Computed values

With r2SCAN+rVV10, we obtain for monoclinic BaRbPTe4 (P21/m) a calculated direct band gap of 0.44 eV and a calculated Eg (with SOC) of 0.47 eV.

With r²SCAN, we obtain for trigonal Np2LaRb3O9 (P-3m1) a calculated direct band gap of 2.02 eV and a calculated Eg (with SOC) of 1.72 eV.

Calculations on monoclinic strontium orthogermanate (Sr2GeO4) (P21/c) with HSE06 yield a calculated direct band gap of 5.48 eV, a calculated Eg (with SOC) of 5.48 eV, a ρ of 4.94 g cm⁻³ and a decomposition energy ΔEd (compound minus competing phases) of -43 meV per atom.

With HSE06, we obtain for Cs2RhU3O12 (R-3m) a calculated direct band gap of 1.59 eV.

With HSE06, we obtain for Ba3Sb2As2 (Fdd2) a calculated direct band gap of 1.09 eV.

Calculations on Li7NbN4 (P42/nmc) with r²SCAN yield a calculated direct band gap of 3.41 eV.

With r2SCANh, we obtain for hexagonal La2O3 (P-3m1) a calculated direct band gap of 5.16 eV, a calculated Eg (with SOC) of 5.03 eV, a ρ of 6.61 g cm⁻³ and a decomposition energy ΔEd (compound minus competing phases) of -471 meV per atom. In experiments on it, the band gap is 6.0 eV (approximate) and the density is 6.57 g/cm³ (hexagonal, theoretical density). In experiments on La2O3 (C-form, Ia-3), the optical gap is 5.6 eV (film, onset of strong absorption, UV absorption edge).

Calculations on perovskite GaHoO3 with GW (G0W0@r2SCAN) (remark: 4f levels left out) yield a calculated direct band gap of 6.45 eV, a spectral weight of the quasiparticle peak at the VBM of 0.79 and a Z factor at the conduction band edge of 0.84.

With HSE06, we obtain for monoclinic NiN6H12O4 (C2/m) a calculated direct band gap of 3.71 eV.

With HSE06, we obtain for monoclinic gallium ferrite (FeGaO3) (C2/m) a calculated direct band gap of 3.76 eV, a ρ of 5.30 g cm⁻³ and a decomposition energy ΔEd (compound minus competing phases) of 15 meV per atom. As measured, FeGaO3 (Pna21) has a density of 5330 kg/m³. As measured, FeGaO3 (rhombohedral, R3c) has a band gap of 2.26 eV (film, nanostructure, UV-vis absorption).

With HSE06, we obtain for orthorhombic EuH2F4 (Fddd) a calculated direct band gap of 3.18 eV.

Calculations on monoclinic MgBiSe2I (C2/m) with HSE06 yield a calculated direct band gap of 2.37 eV, a calculated Eg (with SOC) of 1.78 eV and a calculated minimum direct band gap with spin-orbit coupling of 1.78 eV.

With HSE06, we obtain for triclinic Mg3Si4O12H2 (P-1) a calculated direct band gap of 7.30 eV and a calculated Eg (with SOC) of 7.29 eV.

With HSE06, we obtain for triclinic Os2BaF12 (P-1) a calculated direct band gap of 3.69 eV.

With HSE06, we obtain for rhombohedral CsCuB2F8 (R-3) a calculated direct band gap of 4.30 eV and a calculated Eg (with SOC) of 4.26 eV.

With r2SCAN+U, we obtain for tetragonal V4Rb2O9 (P42/m) a calculated direct band gap of 2.22 eV.